Calculated properties

Within hybrid DFT (HSE06), NaLiPb2Br6 in R3, No. 146 is found to have a calculated minimum vertical gap between the valence and conduction bands of 4.19 eV, a calculated band-gap energy (incl. SOC) of 3.07 eV and a calculated SOC-corrected minimum direct gap of 3.10 eV.
NiScON in P4/mmm, No. 123 was studied in hybrid DFT (HSE06), where its calculated minimum vertical gap between the valence and conduction bands equals 2.08 eV.
Li2CaAt4 in C2/m, No. 12 was studied in hybrid DFT (HSE06), where its calculated minimum vertical gap between the valence and conduction bands equals 3.58 eV, its calculated band-gap energy (incl. SOC) equals 2.62 eV and its calculated SOC-corrected minimum direct gap equals 2.62 eV.
Within hybrid DFT (HSE06), C14H24N6O12S2Zn in P-1, No. 2 is found to have a calculated minimum vertical gap between the valence and conduction bands of 3.22 eV and a calculated band-gap energy (incl. SOC) of 3.12 eV.
AgMgF5 in P-1, No. 2 was studied in hybrid DFT (HSE06), where its calculated minimum vertical gap between the valence and conduction bands equals 3.26 eV.
Ca2MnTe3 in Cmcm, No. 63 was studied in hybrid DFT (HSE06), where its calculated minimum vertical gap between the valence and conduction bands equals 2.40 eV and its calculated band-gap energy (incl. SOC) equals 2.00 eV.
Within hybrid DFT (HSE06), BaInF6 in P2/c, No. 13 is found to have a calculated minimum vertical gap between the valence and conduction bands of 3.14 eV.
Cd2GeP4 in Pnma, No. 62 was studied in DFT (r2SCAN), where its calculated minimum vertical gap between the valence and conduction bands equals 1.25 eV.
Ba2SrRhO6 in C2/m, No. 12 was studied in hybrid DFT (HSE06), where its calculated minimum vertical gap between the valence and conduction bands equals 1.45 eV.
ZnPuF6 in Fm-3m, No. 225 was studied in hybrid DFT (HSE06), where its calculated minimum vertical gap between the valence and conduction bands equals 3.95 eV.
Within hybrid DFT (HSE06), Cs2Sc2TeSe3 in P3m1 is found to have a calculated minimum vertical gap between the valence and conduction bands of 2.08 eV, a calculated band-gap energy (incl. SOC) of 1.09 eV and a calculated SOC-corrected minimum direct gap of 1.81 eV.
Within hybrid DFT (HSE06), C16H14BaO8 in C2/c is found to have a calculated minimum vertical gap between the valence and conduction bands of 4.21 eV and a calculated band-gap energy (incl. SOC) of 4.19 eV.
As measured, GdPdBi (F-43m) has a band gap of 0.08 eV (polycrystal, Arrhenius slope of high-temperature resistivity). GdPdBi in F-43m was studied in DFT (r2SCAN), where its calculated minimum vertical gap between the valence and conduction bands equals 0.23 eV.
Within hybrid DFT (HSE06), KZnScS3 in Cmcm, No. 63 is found to have a calculated minimum vertical gap between the valence and conduction bands of 3.26 eV and a calculated band-gap energy (incl. SOC) of 3.16 eV.
Within hybrid DFT (HSE06), Cs2CdSnI6 in Fm-3m, No. 225 is found to have a calculated minimum vertical gap between the valence and conduction bands of 1.98 eV, a calculated band-gap energy (incl. SOC) of 0.99 eV and a calculated SOC-corrected minimum direct gap of 1.83 eV.
Within hybrid DFT (HSE06), Rb2LiAsS4 in Fddd is found to have a calculated minimum vertical gap between the valence and conduction bands of 3.26 eV and a calculated band-gap energy (incl. SOC) of 3.25 eV.
Within hybrid DFT (HSE06), LiMnPO4 in Cmcm, No. 63 is found to have a calculated minimum vertical gap between the valence and conduction bands of 5.54 eV.
Within DFT (r2SCAN), NaLi2AuO2 in Pnnm is found to have a calculated minimum vertical gap between the valence and conduction bands of 2.84 eV and a calculated band-gap energy (incl. SOC) of 2.69 eV.
Sn3TeSe2 in Pnma, No. 62 was studied in hybrid DFT (HSE06), where its calculated minimum vertical gap between the valence and conduction bands equals 0.85 eV.
Within hybrid DFT (HSE06), CuGa2AsTe2 in I-4m2, No. 119 is found to have a calculated minimum vertical gap between the valence and conduction bands of 0.93 eV.
Cd(HF)(AsF6)2 in P21/c, No. 14 was studied in hybrid DFT (HSE06), where its calculated minimum vertical gap between the valence and conduction bands equals 7.01 eV and its calculated band-gap energy (incl. SOC) equals 6.99 eV.
Within hybrid DFT (HSE06), CeUBr2Cl4 in Pm, No. 6 is found to have a calculated minimum vertical gap between the valence and conduction bands of 2.66 eV.
Within hybrid DFT (HSE06), NdAl(BO3)2 in R-3, No. 148 (remark: 4f levels left out) is found to have a calculated minimum vertical gap between the valence and conduction bands of 6.97 eV.
Within hybrid DFT (HSE06), CaPdCl6 in P-31c, No. 163 is found to have a calculated minimum vertical gap between the valence and conduction bands of 2.88 eV and a calculated band-gap energy (incl. SOC) of 2.77 eV.
Within hybrid DFT (HSE06), apatite-type Ba10(PO4)6S is found to have a calculated minimum vertical gap between the valence and conduction bands of 4.25 eV and a calculated band-gap energy (incl. SOC) of 4.24 eV.
Ca3MgTe4 in Pm-3m, No. 221 was studied in DFT (r2SCAN), where its calculated minimum vertical gap between the valence and conduction bands equals 0.89 eV.
K2NiO2 in I4/mmm, No. 139 was studied in hybrid DFT (HSE06), where its calculated minimum vertical gap between the valence and conduction bands equals 4.10 eV.
Within hybrid DFT (HSE06), Mg3IrO6 in R-3, No. 148 is found to have a calculated minimum vertical gap between the valence and conduction bands of 2.00 eV and a crystallographic density Dx of 5.56 g/cm3.
Rb2PdSe16 in P-4b2, No. 117 was studied in hybrid DFT (HSE06), where its calculated minimum vertical gap between the valence and conduction bands equals 1.76 eV and its calculated band-gap energy (incl. SOC) equals 1.59 eV.
KBeCrS3 in Cmcm, No. 63 was studied in hybrid DFT (HSE06), where its calculated minimum vertical gap between the valence and conduction bands equals 2.42 eV.
Within DFT (r2SCAN), Na2SeO3 in P-3, No. 147 (spin-restricted) is found to have a calculated minimum vertical gap between the valence and conduction bands of 4.92 eV.
LiZrNiIn in F-43m was studied in hybrid DFT (HSE06), where its calculated minimum vertical gap between the valence and conduction bands equals 1.37 eV.